{"compound": "tetragonal Cs₂YbCl₄", "space_group": "I4/mmm, #139", "method": "r2SCAN + spin-orbit coupling", "remark": "The undoped crystal's own electrons and holes change the coefficient by 10 μV/K or more up to 10¹⁹ per cm³ at 300 K, up to 10²¹ at 600 K and up to 10²¹ at 900 K, and the second set's often at heavier doping and lower temperature too. Those values, of which some even have their sign reversed, hang on the gap, and on giving electrons and holes the same relaxation time. r2SCAN usually makes a gap too narrow; The holes are so heavy that they may hop rather than move in bands, which the calculation assumes", "intrinsic a-axis conductivity normalised by the relaxation time τ at 300 K [×10¹⁸ per Ω m s]": 0.024, "intrinsic a-axis conductivity normalised by the relaxation time τ at 600 K [×10¹⁸ per Ω m s]": 1.1, "intrinsic a-axis conductivity normalised by the relaxation time τ at 900 K [×10¹⁸ per Ω m s]": 4.6, "intrinsic c-axis conductivity normalised by the relaxation time τ at 600 K [×10¹⁸ per Ω m s]": 0.98, "intrinsic c-axis conductivity normalised by the relaxation time τ at 900 K [×10¹⁸ per Ω m s]": 3.3}
{"compound": "SrSnN2", "space_group": "I-42d", "method": "r²SCAN", "closest Sn–N contact distance [Å]": 2.08, "closest Sr–N contact distance [Å]": 2.58}
{"compound": "AgBe2GaS4", "space_group": "I-42m", "system": "(101) surface", "method": "r²SCAN", "specific surface energy [J/m^2]": 0.5}
{"compound": "MgCdSe2", "space_group": "P3m1", "system": "Mg vacancy", "method": "r2SCAN+rVV10 with HSE06 band edges", "number of singly occupied orbitals in the +2 charge state": 0.00, "number of singly occupied orbitals in the -1 charge state": 1, "number of singly occupied orbitals in the -2 charge state": 0.00}
{"compound": "MgHgSi2As4", "space_group": "I-4", "method": "r²SCAN", "remark": "signs depend on the cell's orientation", "EO coefficient r63 [pm/V]": -4.36, "EO coefficient r41 [pm/V]": -3.99, "EO coefficient r51 [pm/V]": 0.44, "EO coefficient r13 [pm/V]": 0.32}
{"compound": "monoclinic Ga₂Al₂NP₃", "space_group": "Cm, #8", "method": "r²SCAN", "average volume per atom [A^3/atom]": 17}
{"compound": "ordered Hf₀.₅Zr₀.₅O₂", "space_group": "Cmmm, #65", "system": "point defect Ta_Zr", "method": "DD-RSH-CAM", "300 K emission peak width (FWHM) for capture of a VBM hole by the 0 charge state [eV]": 0.79}
{"compound": "monoclinic Rb₂Cd₂SSe₂", "space_group": "C2/m, #12", "system": "neutral point defect V_Cd, 28-atom host supercell", "method": "GGA-PBEsol", "remark": "doubtful: the moment doesn't fit the electron count, so bands are partly filled on this k-mesh", "net spin magnetisation per cell [μ_B]": 1.144, "highest spin moment of any atom [μ_B]": 0.256}
{"compound": "Ni3Sn-type La3Al", "space_group": "P63/mmc", "method": "r²SCAN", "E_form [eV atom⁻¹]": -0.3}
{"compound": "tetragonal Ca₂Ni₃IrSn₄", "space_group": "P-4m2, #115", "method": "r²SCAN", "DOS at E_F with SOC [per eV per atom]": 0.45}
{"compound": "orthorhombic Sr₂Pd₂Al", "space_group": "Fdd2, #43", "method": "r²SCAN", "dω/dP of the highest-frequency phonon [cm-1/GPa]": 6.8, "Grüneisen parameter of the highest-frequency mode": 1.18, "minimum Grüneisen coefficient of vibrational modes with wavenumbers of at least 50 cm-1": 0.8, "K_0 [GPa]": 54}
{"compound": "tetragonal V₂RhPtH", "space_group": "P4/mmm, #123", "method": "r²SCAN", "CIELAB lightness": 83, "CIELAB a*": 1, "yellowness (b*)": 0.00, "CIELAB chroma": 1}
{"compound": "A15 Cr₃Pt", "method": "HSE06", "electronic DOS in a window of about ±0.2 eV centered on the Fermi energy [states/eV per atom]": 1.005}
{"compound": "Ag3PO4", "space_group": "C2/c", "system": "(11-1) surface, ending in half a plane of Ag over O", "method": "r²SCAN", "specific surface energy [J/m^2]": 0.5}
{"compound": "Gd2HfO5", "space_group": "Pnma", "system": "at 300 K", "method": "r²SCAN", "κ-weighted median phonon group velocity for transport along the least conductive direction [km s⁻¹]": 1.7, "median phonon lifetime (heat-carrying modes, minimum-κ direction) [ps]": 31}
{"compound": "BaSr(TeO3)2", "space_group": "P21", "system": "(001) surface", "method": "band alignment in G0W0 (on r2SCAN's bands)", "E_vac − E_VBM at the G0W0 level [eV]": 6.92, "surface EA (G0W0) [eV]": 0.94}
{"compound": "V2GaC", "space_group": "R-3m", "method": "optB86b-vdW", "average volume per atom [A^3/atom]": 12}
{"compound": "MgNi5", "space_group": "Cmmm", "method": "r²SCAN", "on-site magnetic moment m_Mg [μ_B]": -0.04}
{"compound": "cubic Mg₃AuN", "space_group": "Pm-3m, #221", "system": "neutral point defect Mgᵢ, 40-atom host supercell", "method": "vdW-DF2", "remark": "doubtful", "electronic DOS in a window of about ±0.4 eV centered on the Fermi energy [states/eV per atom]": 0.313}
{"compound": "hexagonal Ba₁₀Al₃Ge₇", "space_group": "P6₃/mcm, #193", "method": "r²SCAN", "average volume per atom [A^3/atom]": 35, "expt.": "volume = 33.89 Å³/atom (diffraction)"}
{"compound": "Na2CuHgF8", "space_group": "P-1", "method": "HSE06", "max. abs. magnetic moment per Hg atom (within atomic spheres) [μ_B]": 0.35, "max. abs. magnetic moment per F atom (within atomic spheres) [μ_B]": 0.17}
{"compound": "melt-quenched amorphous Ge₀.₄Te₀.₂₂Se₀.₃₈", "method": "r2SCAN+rVV10", "remark": "a learned potential made the glass; this method failed its lab check; its conductivities tend to be low", "Allen–Feldman (AF) thermal conductivity at T = 300 K [W m-1 K-1]": 0.155, "thermal diffusivity α at 300 K [mm²/s]": 0.117}
{"compound": "L21 Ni₂TiIn", "method": "LAK", "E_form [eV atom⁻¹]": -0.3, "expt.": "formation enthalpy = -114 kJ/mol (by high-temperature direct reaction calorimetry)"}
{"compound": "tetragonal YScInAl", "space_group": "P4mm, #99", "method": "r²SCAN", "ε_2^inter(0.5 eV)": 21, "ε_2^inter(0.75 eV)": 19, "ε_2^inter(1 eV)": 29, "ε_2^inter(1.25 eV)": 38, "ε_2^inter(1.5 eV)": 35, "ε_2^inter(2 eV)": 25}
{"compound": "monoclinic Fe₃Mo₅N₈", "space_group": "C2/m, #12", "method": "r²SCAN", "E_form [eV atom⁻¹]": -0.4}
{"compound": "HfZrS4", "space_group": "P-3m1", "system": "+1.5% biaxial strain in the (0001) plane", "method": "HSE06+D3(BJ)", "theoretical bandgap [eV]": 1.8}
{"compound": "tetragonal CuAg₈", "space_group": "I4/mmm, #139", "method": "r²SCAN", "Cu 3d projected DOS at the Fermi level (states/eV per Cu atom)": 0.072, "Ag 4d projected DOS at the Fermi level (states/eV per Ag atom)": 0.038}
{"compound": "orthorhombic MnPd₄Ag", "space_group": "Pmmm, #47", "method": "r²SCAN", "maximum ρλ over the transport axes [×10⁻¹⁶ Ω m²]": 19.6}
{"compound": "Mo0.5W0.5Se2 on PtSeTe", "method": "r2SCAN+rVV10 with HSE06 band edges", "remark": "this method failed a lab check: barrier for holes", "valence band lineup (PtSeTe measured from Mo₀.₅W₀.₅Se₂) [eV]": 0.539}
{"compound": "CaTa2O3(PO4)2", "space_group": "C2/c", "method": "r²SCAN", "average on-site force constant of Ca [N/m]": 124, "average on-site force constant of Ta [N/m]": 562, "average on-site force constant of P [N/m]": 997, "average on-site force constant of O [N/m]": 326}
{"compound": "orthorhombic Hf₂Te", "space_group": "Pnma, #62", "method": "r²SCAN", "net magnetization [μB/atom]": 0.0}
{"compound": "trigonal Sr₃Se₂S", "space_group": "P-3m1, #164", "method": "r2SCAN + spin-orbit coupling", "Δ_SO [eV]": 0.33, "spin splitting ΔE_VB [meV]": 0.00, "linear spin-splitting coefficient for holes [eV Å]": 0.00, "conduction-band spin splitting Δ_c [meV]": 0.00, "spin-splitting strength α in the conduction band [eV Å]": 0.00}